Simulation summary

Calculations on cadmium metaarsenate (P-31m) (temperature: 300) with Boltzmann equation in PET-MAD, on a structure that the potential relaxed and DFT didn't yield a share of the lattice thermal conductivity that is tunnelling between modes at 300 K by the Boltzmann equation in a learned potential of 3.16 %, a share of the heat-carrying phonons' scattering that is by four-phonon collisions at 300 K by the Boltzmann equation in a learned potential of 5.9 %, a free path beyond which half of the heat is carried at 300 K by the Boltzmann equation in a learned potential of 27.6 nm, a lattice thermal conductivity along a at 300 K by the Boltzmann equation in a learned potential of 14.50 W/(m K), a lattice thermal conductivity along b at 300 K by the Boltzmann equation in a learned potential of 14.50 W/(m K) and a lattice thermal conductivity along c at 300 K by the Boltzmann equation in a learned potential of 7.19 W/(m K).
With DFT-r2SCAN, we obtain for magnesium tantalate (Pmn21) a mean on site force constant (Mg) of 126 N/m, a mean on site force constant (Ta) of 496 N/m and a mean on site force constant (O) of 234 N/m.
Calculations on CsRbF3 (Cm) with DFT-r2SCAN yield an energy above hull of 27 meV/atom, a cohesive energy of 3.16 eV/atom and a density of 4.10 g/cm³.
With EAM (force field), we obtain for the Ti-Co-Cu compound Ti4Co3Cu (Pmmm) (+3% shear strain between [100] and [010]) (remark: without LO-TO splitting) a top optical phonon of 309 cm⁻¹.
With DFT-r2SCAN, we obtain for the Au-In-Ga compound AuIn2Ga (R3m) a calculated band gap of 0.0 eV.
Calculations on the manganese tantalum sulfide MnTaS4 (C2/m) with r2SCAN+rVV10 yield an elastic constant (C46) of -12.2 GPa.
With DFT (LDA), we obtain for the cesium tantalum bismuth oxide Cs2TaBiO6 (Fm-3m) (remark: doubtful: it includes the strain energy of another functional's geometry) an energy of formation of -2.1 eV per atom.
With DFT-r2SCAN, we obtain for the Y-Pd-Zn-Sn compound Y2Pd4ZnSn3 (P-4m2) a field gradient Vzz (Y) of 3.57 ×10²¹ V/m², a field gradient's asymmetry (Y) of 0.32, a field gradient Vzz (Zn) of -1.09 ×10²¹ V/m², a field gradient's asymmetry (Zn) of 0.00, a quadrupole coupling size (Zn) of 3.21 MHz and a highest NQR line (Zn) of 0.963 MHz.
With DFT-r2SCAN, we obtain for the U-Fe-Al compound UFe8Al4 (I4/mmm) a sizes of spin moments (with spin-orbit coupling, U) of 2.30 μB and a net spin moment (with spin-orbit coupling) of 16.02 μB per formula unit.
With r2SCAN+rVV10, we obtain for rubidium germanium bromide (Pna21) an elastic constant (C44) of 6.0 GPa, an elastic constant (C55) of 7.1 GPa and an elastic constant (C66) of 9.6 GPa.
Calculations on ordered Sc0.25Ga0.75N(010) surface (Cm) (ScGa3N4-terminated, with ScGa3N4 beneath) with DFT-r2SCAN yield an outer atoms move out from slab middle (Sc) of 0.19 Å.
In the lab, Nb3Sb (Pm-3n) shows a Debye temperature of 345 K (by calorimetry). With DFT-r2SCAN, we obtain for Cr3Si-type Nb3Sb a Poisson's ratio (Hill average) of 0.290, a longitudinal speed of sound in a polycrystal of 5.760 km/s, a transverse speed of sound in a polycrystal of 3.132 km/s and an elastic Debye temperature of 394.2 K.